| compound | space group | case | theory | remark | top zone-centre optical mode [cm^-1] | experiment |
|---|---|---|---|---|---|---|
| C | #166 | +3.6% shear strain between [1-100] and [0001] | DFT-LDA | doubtful: the k-mesh, or the interpolation on it, may be too coarse; without LO-TO splitting | 1606 | unstrained C (diamond, Fd-3m): highest zone-centre phonon = 1332.3 cm⁻¹ (triply degenerate, only first-order mode, Raman) |
| Cd2Zn3S2Se3 | Imm2 | -2.25% uniaxial strain along [010], other dimensions held | r2SCAN meta-GGA | without LO-TO splitting | 311 | - |
| In7GaO12 | C2/c | - | r2SCAN meta-GGA | without LO-TO splitting | 637 | - |
| Cs2GeF2Cl4 | I4/mmm | +3% biaxial strain in the (001) plane | r2SCAN meta-GGA | without LO-TO splitting | 610 | - |
| Ba₈Bi₄Zr₃O₂₄ | #139 | - | r2SCAN meta-GGA | has imaginary modes; without LO-TO splitting | 772 | - |
| Ge2As2Te5 | P-3m1 | -0.75% uniaxial strain along [11-20] | rVV10 | without LO-TO splitting | 177 | - |
| Ta₂VCN₂ | #8 | - | DFT (PBEsol) | without LO-TO splitting | 687 | - |
| Ba6Te5Se | C2/m | - | r2SCAN+rVV10 | without LO-TO splitting | 119 | - |
| NaGe₃P₃ | #26 | - | r2SCAN meta-GGA | without LO-TO splitting | 400 | - |
| Hg₂GeSiAs₄ | #82 | +2% uniaxial strain along [001], other dimensions held | r2SCAN meta-GGA | without LO-TO splitting | 354 | - |
| Sr₂CuS₃ | #71 | on the lattice of Ba2CuS3 | DFT (PBEsol) | without LO-TO splitting | 279 | - |
| La₄Pd₂Zn₂BC | #139 | +2.4% uniaxial strain along [100], other dimensions held | PET-MAD-S 1.6 (machine-learned potential) | without LO-TO splitting | 753 | - |
| tetragonal MgF₂ | - | - | r2SCAN meta-GGA | without LO-TO splitting | 526 | highest zone-centre phonon = 511.2 cm⁻¹ (rutile, single crystal, 300 K, Raman spectroscopy) |
| Tl₃VSe₄ | #217 | - | r2SCAN+rVV10 | without LO-TO splitting | 376 | highest zone-centre phonon = 366 cm⁻¹ (at 300 K, by Raman spectroscopy) |
| YWO4 | C2 | - | r2SCAN+U | without LO-TO splitting | 845 | - |
| CaMnF₆ | #148 | -3% uniaxial strain along [0001] | HSE06 hybrid DFT | without LO-TO splitting | 657 | - |